Calculations on Al replacing Ge (Al_Ge) in monoclinic CaGe2O5 (site at 0 0 0, multiplicity 4, Wyckoff letter a) with r2SCAN with HSE06 band edges (remark: further charges may be stable) yield a ZPL position for electron capture by a center of charge 0 of 2.96 eV, a relaxation energy E_rel (electron capture, initial charge 0) of 1.22 eV, an avg. phonon energy (e⁻ capture at q = 0) of 62 meV, a lower-bound estimate of the Huang–Rhys parameter S for electron trapping in charge state 0 of 19.6, a configuration-coordinate crossing-point barrier for electron capture by the 0 charge state of 0.62 eV and a photoluminescence peak energy for radiative recombination of a conduction-band electron with the defect in charge state 0 of 1.74 eV. With r2SCAN, we obtain for La4Mg5Sn6 [Cmc21] a mean Bader effective charge QB of La of 1.44 e, a mean Bader effective charge QB of Mg of 1.46 e and a mean Bader effective charge QB of Sn of -2.17 e. Calculations on Te on the Ti site (Te_Ti) in CaO6TeTi [#149] with r2SCAN with HSE06 band edges (remark: further charges may be stable) yield a (+2/0) charge transition level above the VBM of 3.01 eV and a (+2/0) charge transition level below the CBM of 1.29 eV. With r2SCAN+rVV10 with HSE06 band edges, we obtain for F on O's site in Te4O9 [R-3] (site 18f at 0.02 0.17 0.26, in equilibrium with the phases into which the crystal would decompose) (remark: further charges may be stable) a defect formation energy at the valence band maximum (q = +1) of -1.64 eV and a defect formation energy at the valence band maximum (q = -1) of 3.52 eV. Calculations on S2Se2VY [#2] with r2SCAN+rVV10 yield an elastic constant C44 of 8.3 GPa, an elastic constant C55 of 6.1 GPa, an elastic constant C66 of 11.2 GPa, an elastic constant C14 of 1.4 GPa, an elastic constant C15 of -3.8 GPa and an elastic constant C16 of -6.7 GPa. With r2SCAN, we obtain for CaGe4O9 [C2] a max. phonon frequency of 939 cm⁻¹, a highest LO phonon frequency at Γ of 937 cm⁻¹, a mean phonon frequency of 414 cm⁻¹, a Debye temperature from the mean phonon frequency of 794 K, a largest gap in the phonon spectrum of 82 cm⁻¹ and a ZPVE of 77.0 meV per atom. Calculations on intermetallic Hf7Cu10 [#64] with r2SCAN yield an enthalpy of formation of -0.19 eV atom⁻¹. Calculations on intermetallic Pd4AgAu5 [#123] with r2SCAN yield an elastic constant C11 of 156 GPa, an elastic constant C12 of 157 GPa, an elastic constant C13 of 150 GPa, an elastic constant C33 of 161 GPa, an elastic constant C44 of 83.3 GPa and an elastic constant C66 of 92.8 GPa. With r2SCAN, we obtain for intermetallic Y2Pt4Ga5 [#69] a n(Y 4d) per atom summed over filled states of 2.0, a mean energy of the filled yttrium 4d states measured from the Fermi level of -2.80 eV, a n(Pt 5d) per atom summed over filled states of 9.0, a mean energy of the filled platinum 5d states measured from the Fermi level of -3.80 eV, a n(Ga 4s) per atom summed over filled states of 1.0 and a mean energy of the filled gallium 4s states measured from the Fermi level of -7.52 eV. Calculations on intermetallic Ti4GaAl [#12] with r2SCAN yield a g(EF) of 0.47 per eV per atom. With r2SCAN+rVV10 with HSE06 band edges, we obtain for Mg replacing Y (Mg_Y) in rubidium yttrium sulfide RbYS2 [#166] a number of unpaired electrons (q = +1) of 0.00, a number of unpaired electrons (q = 0) of 1 and a number of unpaired electrons (q = -1) of 0.00. Calculations on F6H8N2Sn [#164] with r2SCAN+rVV10 yield a formation energy relative to the convex hull of 0.0 meV per atom, an E_coh of 3.73 eV atom⁻¹, a calculated density of 3.09 g/cm³ and a ΔEf with SOC of -1.545 eV atom⁻¹. Calculations on CuNbN2 [R-3m] with r2SCAN yield a static εr of 367.0. With PBEsol, we obtain for Rb4BeAs2 [R-3m] (on the lattice of Cs4BeAs2) (remark: doubtful) an orientationally averaged electronic relative permittivity εr,∞ of 4.859 and a zero-frequency electronic refractive index (directional average) of 2.204. Calculations on La replacing Hf (La_Hf) in hafnon (hafnium orthosilicate) with HSE06 (remark: shallow levels aren't counted) yield a q_max (most positive stable charge) of 1 e and a minimum stable charge of -1 e. With SCAN+rVV10, we obtain for rhombohedral antimony tritelluride [#166] (uniaxial strain ε = +1.6% along [1-100]) a mean atomic volume of 32.4 Å3/atom. When unstrained Sb2Te3 (R-3m) is measured, the volume is 31.24 Å³/atom (diffraction).